Computed values

* SnMg2N (#57): DFT (r2SCAN) density 4.43 g/cm³, energy above competing phases 57 meV/atom, cohesive energy 3.44 eV/atom, states at Fermi level 0.20 per eV per atom
* 1T-titanium disulfide (#164), applied [1-100]–[11-20] shear of +3%: GFN1-xTB (tight binding) calculated band gap 0.00 eV [lab value: unstrained TiS2 (C6, P-3m1): optical gap 0.7 eV (298 K, Ti1+xS2, x near 0)]
* RhMn3 (#221), (001)-plane biaxial strain: +2.25%, cell clamped out of plane: DFT-PBEsol (remark: doubtful: the cells may be in different spin or electronic states, so their differences needn't come from the stated change; without LO-TO splitting) top optical phonon 275 cm⁻¹
* Mn4Sr3BaO12 (#187): r2SCAN+U bulk modulus 136 GPa
* InAu5Te (#123): DFT (r2SCAN) energy of formation -0.01 eV per atom
* Zn2Ag2Y (#139), (110)-plane biaxial strain: +2.4%, cell clamped out of plane: PET-OMat-S (machine-learned potential) lowest optical phonon at the zone centre (negative if imaginary) 74.51 cm⁻¹
* Co3Zn4 (R-3m): PBEsol+DMFT largest lasting moment of a d shell in the paramagnet 1.479 μB, largest instantaneous moment of a d shell 1.772 μB, mass enhancement of the quasiparticles 4.470
* Zn2Te3O8 (C2/c): r2SCAN+D4 lattice constant a 12.606 Å, lattice constant b 5.167 Å, lattice constant c 11.731 Å, cell angle β 99.57 degrees [lab value: a = 12.681, b = 5.2, c = 11.786 Å (single crystal, single-crystal X-ray diffraction, on the paper's own axes)]
* Ti2Ta5Mo (I4/mmm): hybrid DFT (HSE06) density of states within about 0.2 eV of the Fermi level 1.182 states/eV per atom
* scheelite hafnium germanate: hybrid DFT (HSE06) calculated band gap 6.21 eV
* HfAg2KF8 (#2): DFT (r2SCAN) distance to the next valence band of its spin 0.22 eV
* NpHgCs2Cl6 (#59): r2SCAN+rVV10 nearest neighbours (Np–Cl) 2.59 Å, nearest neighbours (Hg–Cl) 3.38 Å, nearest neighbours (Cs–Cl) 3.50 Å